Computed values

* Mg2ZnCdSe4 (space group Cm): r2SCAN calculated minimum direct band gap 2.168 eV
* WMo<sub>4</sub>S<sub>4</sub>Se<sub>6</sub> (space group Cm), nanosheet, 2L: HSE06+D3(BJ) calculated minimum direct band gap 1.873 eV
* C8H20Cu2I2N4S4 (space group P-1), +0.75% biaxial strain in the (010) plane: LDA calculated minimum direct band gap 2.075 eV
* NaIrS<sub>2</sub> (space group P-3m1): vdW-DF-cx calculated minimum direct band gap 1.249 eV
* TiRuFeGe (space group F-43m): HSE06 calculated minimum direct band gap 1.501 eV, median energy of optical transitions 4.044 eV
* Zn<sub>5</sub>HgSe<sub>3</sub>Te<sub>3</sub> (space group P3m1): HSE06 calculated minimum direct band gap 1.283 eV
* Li<sub>2</sub>PbGeS<sub>4</sub> (space group I-42m), +1.2% uniaxial deformation along [001]: PBEsol calculated minimum direct band gap 2.220 eV
* ScInAl<sub>2</sub>N<sub>4</sub> (space group C2/m), (010) surface, slab thickness = 6.1 Å: HSE06 calculated minimum direct band gap 1.546 eV
* Mg<sub>4</sub>ZnCdS<sub>6</sub> (space group C2/m), 20 GPa: PBEsol+D3(BJ) calculated minimum direct band gap 1.736 eV
* LiNbO3-type ZnGeO<sub>3</sub>: DD-r²SCANH calculated minimum direct band gap 4.709 eV
* MgZnO2 (space group P3m1): HSE06 calculated minimum direct band gap 3.519 eV [lab value: MgZnO2 (alloy, P63mc): band gap = 4.5 eV (film)]
* LaLuO<sub>3</sub> (space group R-3c): r2SCAN calculated minimum direct band gap 4.418 eV [lab value: LaLuO3 (perovskite, Pnma): optical gap = 5.6 eV]